| composition | unit-cell volume, measured |
|---|---|
| AuSn (NiAs type, P63/mmc, 4 atoms per cell) | 88.64 Å³, or 22.16 Å³ per atom |
| FeCO3 (siderite, R-3c, hexagonal axes, 30 atoms per cell) | 289.5 Å³, or 9.65 Å³ per atom |
| Tl2PtCl6 (Fm-3m, 36 atoms per cell, diffraction) | 928.3 Å³, or 25.79 Å³ per atom |
| TmNi4In (MgCu4Sn type, F-43m, 24 atoms per cell) | 342 Å³, or 14.25 Å³ per atom |
| Si3NiP4 (I-42m, Z = 2, diffraction) | 275.6 Å³, or 17.22 Å³ per atom |
| K3Na4Si3BF22 (Imm2, Z = 2, diffraction) | 866.7 Å³, or 13.13 Å³ per atom |
| Cs2HgSb4S8 (P-1, 30 atoms per cell, 296 K, diffraction) | 901.4 Å³, or 30.05 Å³ per atom |
| Rb3Ge2Br7 (P21/c, 48 atoms per cell, diffraction) | 1669 Å³, or 34.77 Å³ per atom |
| ThTe2I2 (C2/m, Z = 4, diffraction) | 788.9 Å³, or 39.44 Å³ per atom |
| GaAs (zinc blende, F-43m, Z = 4) | 185.2 Å³, or 23.15 Å³ per atom |
| Bi2Se3 (R-3m, hexagonal axes, Z = 3, single crystal) | 423.9 Å³, or 28.26 Å³ per atom |
| CdTe (F-43m, 8 atoms per cell) | 272.6 Å³, or 34.08 Å³ per atom |
| KClO4 (cubic, F-43m, 24 atoms per cell, 583 K, X-ray powder diffraction) | 423.6 Å³, or 17.65 Å³ per atom |
| RuO2 (tetragonal, P42/mnm, Z = 2) | 62.7 Å³, or 10.45 Å³ per atom |
| Li6TeO6 (R-3, hexagonal axes, Z = 3, diffraction) | 378.3 Å³, or 9.70 Å³ per atom |
| KLaPdO3 (C2/m, Z = 4, 294 K, diffraction) | 383.3 Å³, or 15.97 Å³ per atom |
| Se (hexagonal (gray, γ), P3121, 3 atoms per cell, 291 K) | 81.28 Å³, or 27.09 Å³ per atom |
| BiVO4 (I41/amd, 24 atoms per cell, powder) | 344.1 Å³, or 14.34 Å³ per atom |
| CsZnF3 (6L hexagonal perovskite, P63/mmc, 30 atoms per cell, metastable high-pressure form) | 471.2 Å³, or 15.71 Å³ per atom |
| FeV2O4 (spinel, Fd-3m, 56 atoms per cell) | 607.6 Å³, or 10.85 Å³ per atom |
| Co(OH)2 (β, C6 type, P-3m1, Z = 1) | 41.2 Å³, or 8.24 Å³ per atom |
| H4C3SN2O (P21/c, 44 atoms per cell, 128 K, diffraction) | 459.8 Å³, or 10.45 Å³ per atom |
| MgFe2O4 (spinel, Fd-3m, 56 atoms per cell, polycrystal, slowly cooled) | 588.5 Å³, or 10.51 Å³ per atom |
| BaMgF4 (Cmc21, 24 atoms per cell, 200 K, diffraction) | 347.9 Å³, or 14.50 Å³ per atom |